First-principles data

r²SCAN predicts that Mg2Pd3Sn (space group Cmmm) has a nearest neighbours (Mg–Pd) of 2.76 Å and a nearest neighbours (Pd–Sn) of 2.77 Å.

r²SCAN gives Pd2SrZn4 (space group P4_2/mnm) a field gradient Vzz (Sr) of -4.24 ×10²¹ V/m², a field gradient's asymmetry (Sr) of 0.81, a quadrupole coupling size (Sr) of 31.3 MHz, a highest NQR line (Sr) of 4.92 MHz, a field gradient Vzz (Pd) of 12.1 ×10²¹ V/m² and a field gradient's asymmetry (Pd) of 0.30.

a learned potential predicts that Si23.1Mg13.2Sc5O42.3N16.4 glass has a density of 2.838 g/cm³, a number density of 81.379 atoms/nm³ and a mean coordination of the cations of 4.441.

PBEsol+D3 predicts that CdMg2Te6Zn3 (space group P3m1) has a formation energy of -0.5 eV/atom.

r2SCAN shifted to the HSE06 gap gives As3Ca3NbO (space group Pnma) a theoretical onset above band gap of 0.08 eV, an onset of direct absorption at 10 per μm of 2.11 eV, a direct absorption at 589 nm of 9.4 per μm and an efficiency of an ideal solar cell 0.5 μm thick by direct absorption of 24.4 %.

HSE gives CrCu3F8 (space group C2) a theoretical least direct gap of 0.15 eV.

DD-RSH-CAM gives a Zr self-interstitial in O12Y4Zr3 (space group P-1) a transition level above valence band (+1/0) of 6.05 eV, a transition level above valence band (0/-1) of 6.21 eV, a transition level above valence band (-1/-2) of 6.62 eV and a transition level below conduction band (-1/-2) of 0.54 eV.

r²SCAN predicts that Au2CoTa (space group P4mm) has a net magnetic moment of 0.0 μB/atom.

When unstrained Cd2SnO4 (Pbam) is measured, the volume is 12.51 Å³/atom (diffraction). r²SCAN predicts that Cd2SnO4 (space group Pbam) (+0.75% uniaxial strain along [001]) has a volume of 13 Å³/atom.

r²SCAN predicts that Ca2GaNi3 (space group P6_3/mmc) has a quadrupole coupling size (Ni) of 13.6 MHz, a highest NQR line (Ni) of 6.96 MHz, a field gradient Vzz (Ga) of -4.51 ×10²¹ V/m², a field gradient's asymmetry (Ga) of 0.00, a quadrupole coupling size (Ga) of 18.6 MHz and a highest NQR line (Ga) of 9.32 MHz.

r²SCAN predicts that FeRh4In3 (space group P4/mmm) has a resistivity times mean free path along worst axis of 36.1 ×10⁻¹⁶ Ω m².

r²SCAN gives Fe2PdV (space group P4/mmm) a nearest neighbours (Fe–Pd) of 2.64 Å and a nearest neighbours (V–Fe) of 2.64 Å.

r2SCAN+rVV10 gives BaZrS3 (barium zirconium sulfide) (space group Cc) an electron density of states mass of 0.33 m_e, an effective density of conduction states at 300 K of 4.7e+18 per cm³, a distance to the next conduction band of 1.53 eV, a hole mass of 0.87 m_e, a hole density of states mass of 2.1 m_e and an effective density of valence states at 300 K of 7.7e+19 per cm³.

r²SCAN predicts that B6Ta3Ti2 (space group Cmmm) has a states at the Fermi level per eV per atom of its element (Ti 3d) of 0.46, a states at the Fermi level per eV per atom of its element (Ta 5d) of 0.33 and a states at the Fermi level per eV per atom of its element (B 2p) of 0.048.

r²SCAN predicts that La2Ni3PdGe4 (space group P-4m2) has an interband ε2 (0.5 eV) of 72, an interband ε2 (0.75 eV) of 39, an interband ε2 (1 eV) of 27, an interband ε2 (1.25 eV) of 22, an interband ε2 (1.5 eV) of 15 and an interband ε2 (2 eV) of 14.

r2SCAN+U and HSE06 predicts that Ba2H6NiO6 (space group P2_1/c) has a strongest infrared line of 646 cm-1, a strongest infrared line's intensity of 461 km/mol, a total infrared intensity of 5843 km/mol and a highest polar longitudinal frequency of 3738 cm-1.